Computed values

CuInSiTe$_{4}$ (I$\bar{4}$) was studied in LDA, where its volume equals 29.9 A^3/atom.
Within HISS, TaMo$_{5}$ (Cmmm) is found to have a volume of 15.7 A^3/atom.
Within SevenNet-l3i5 (machine-learned potential), Hg$_{2}$Zn$_{3}$Se$_{2}$STe$_{2}$ (P1) (ordering with Cm symmetry, 54% of pairs unlike) is found to have a volume of 27.8 A^3/atom.
Hf$_{5}$Ir$_{3}$ (P6$_{1}$22) was studied in r²SCAN, where its volume equals 19.0 A^3/atom.
Within AM05, Al2Se3 (Imm2) is found to have a volume of 25.5 A^3/atom. Measurements on Al2Se3 (Cc) find a volume of 24.63 Å³/atom (diffraction).
K$_{2}$GaTiCl$_{6}$ (P$\bar{1}$) was studied in r²SCAN+U+rVV10, where its volume equals 27.1 A^3/atom.
BaAg$_{6}$Zn$_{2}$ (P4/mmm) was studied in r²SCAN, where its volume equals 20.7 A^3/atom.
orthorhombic PdSe$_{2}$ was studied in r²SCAN, where its volume equals 23.1 A^3/atom. As measured, it has a volume of 21.20 Å³/atom (diffraction).